Task: estimate the PBE result for YNiP in P6_3/mmc.
Answer: formation energy per atom -1.25 eV/atom

Task: estimate the r2SCAN with the coupling to phonons result for YScS2 in R-3m.
Answer: electronic specific heat coefficient γ calculated with r2SCAN 8.16 mJ/(mol K²)

Task: estimate the LDA result for Pb2MgS3 in P-3m1 (remark: without LO-TO splitting).
Answer: top zone-centre optical mode 283 cm^-1

In experiments on WSSe (alloy, P63/mmc), the optical gap is 1.77 eV (1 layer, micro-photoluminescence peak).
Q: What does GW (G0W0 from PBE) give for 2H-WSSe in P6_3mc (-2% biaxial strain in the (0001) plane)?
A: The calculated lowest direct bandgap is 2.347 eV.

Q: What does PET-OMat-S (machine-learned potential) give for α-tin in Fd-3m (+2% uniaxial strain along [111])?
A: The lowest Γ-point phonon frequency excluding acoustic modes (imaginary reported as negative) is 174.2 cm^-1.

Q: What does PBEsol give for ordered ZnS0.5Te0.5 in P3m1 (at 1 GPa) (remark: doubtful: the gap is so narrow that the bands may be inverted)?
A: The harmonic average of the effective mass of holes over crystal directions is 0.226 m₀.

Task: estimate the r2SCAN result for tetragonal palladium oxide in P4_2/mmc.
Answer: lowest Γ-point phonon frequency excluding acoustic modes (imaginary reported as negative) 156.8 cm^-1

Task: estimate the PBEsol result for Co2NiBe5 in P4/mmm.
Answer: net spin moment 0.00 μ_B/atom

Q: What does a learned potential, Reuss's bound at 300 K, on a structure that the potential relaxed and DFT didn't give for W3Pt in P21/m?
A: The Reuss bulk modulus at room temperature from a machine-learning interatomic potential is 309 GPa.

Q: What does PBEsol give for Al2PAs in P-4m2?
A: The aggregate shear-wave velocity V_S is 3.732 km s⁻¹ and the elastic Debye temperature θ_D is 443.9 K.

Task: estimate the LDA result for WMoGe2Si2 in P4mm.
Answer: calculated energy gap 0.00 eV

Q: What does r2SCAN give for La4Si3 in Cmcm?
A: The mean atomic volume is 27.5 Å³/atom.